CsHf$_3$ZrN$_5$ in #160 / r²SCAN+rVV10 / shear modulus G: 100 GPa / E-modulus: 251 GPa
MnPS in #31 / r²SCAN / shear modulus G: 40.2 GPa / E-modulus: 99.0 GPa / ν: 0.23 / theoretical density: 3.75 g/cm³ / modulus of hydrostatic compression: 60.2 GPa / universal elastic anisotropy index: 0.28
BaLa$_2$S$_4$ in #122 / r²SCAN+rVV10 / shear modulus G: 34.9 GPa / E-modulus: 89.2 GPa / ν: 0.28 / theoretical density: 5.09 g/cm³ / modulus of hydrostatic compression: 66.4 GPa / universal elastic anisotropy index: 0.29 [observed: BaLa2S4 (Th3P4 type, I-43d): density 5.09 g/cm³ (X-ray density)]
ordered Sc$_2$CSe$_{0.5}$S$_{0.5}$ in #187 / r²SCAN / shear modulus G: 93.2 GPa / E-modulus: 225 GPa / ν: 0.21 / theoretical density: 4.12 g/cm³ / modulus of hydrostatic compression: 128 GPa / universal elastic anisotropy index: 0.01
Hf6PtC4Cl3 in C2/m / r²SCAN / shear modulus G: 41 GPa / E-modulus: 106 GPa
Cu$_2$O(SeO$_3$) in #198 / r²SCAN / shear modulus G: 26.6 GPa / E-modulus: 70.5 GPa / ν: 0.32 / theoretical density: 5.04 g/cm³ / modulus of hydrostatic compression: 67.1 GPa / universal elastic anisotropy index: 0.04 [observed: bulk modulus 74.8 GPa (cubic, quoted from earlier high-pressure experiment)]
C$_5$H$_4$CaN$_2$O$_5$ in #14 / r²SCAN+rVV10 / shear modulus G: 20.4 GPa / E-modulus: 53.4 GPa / ν: 0.31 / theoretical density: 2.18 g/cm³ / modulus of hydrostatic compression: 41.3 GPa / universal elastic anisotropy index: 2.5
Ba$_3$ScRhO$_6$ in #167 / r²SCAN / shear modulus G: 56.1 GPa / E-modulus: 145 GPa / ν: 0.29 / theoretical density: 6.44 g/cm³ / modulus of hydrostatic compression: 115 GPa / universal elastic anisotropy index: 0.33
SrGaAsO in #186 / r²SCAN / shear modulus G: 38 GPa / E-modulus: 96 GPa
ScTi2N3 in P-3m1 / r²SCAN / shear modulus G: 196 GPa / E-modulus: 472 GPa
In$_2$Ta$_3$Se$_6$ in #155 / r²SCAN / shear modulus G: 24.1 GPa / E-modulus: 56.5 GPa / ν: 0.17 / theoretical density: 7.64 g/cm³ / modulus of hydrostatic compression: 17.3 GPa / universal elastic anisotropy index: 4.5
Ca6LaZn2 in C2/m / r²SCAN / shear modulus G: 12.7 GPa / E-modulus: 32.1 GPa / ν: 0.27 / theoretical density: 2.73 g/cm³ / modulus of hydrostatic compression: 23.0 GPa / universal elastic anisotropy index: 0.80
ScCu$_2$Si$_2$ in #139 / r²SCAN / shear modulus G: 75 GPa / E-modulus: 189 GPa
Ti$_4$GaGe$_7$ in #119 / r²SCAN / shear modulus G: 86.7 GPa / E-modulus: 209 GPa / ν: 0.21 / theoretical density: 6.68 g/cm³ / modulus of hydrostatic compression: 117 GPa / universal elastic anisotropy index: 0.14
Zr$_2$Ni$_3$AuAl$_2$ in #156 / r²SCAN / shear modulus G: 75.7 GPa / E-modulus: 196 GPa / ν: 0.29 / theoretical density: 8.19 g/cm³ / modulus of hydrostatic compression: 159 GPa / universal elastic anisotropy index: 0.08
Nb4WMn5 in P4/mmm / r²SCAN / shear modulus G: 110 GPa / E-modulus: 288 GPa / ν: 0.31 / theoretical density: 9.85 g/cm³ / modulus of hydrostatic compression: 246 GPa / universal elastic anisotropy index: 0.50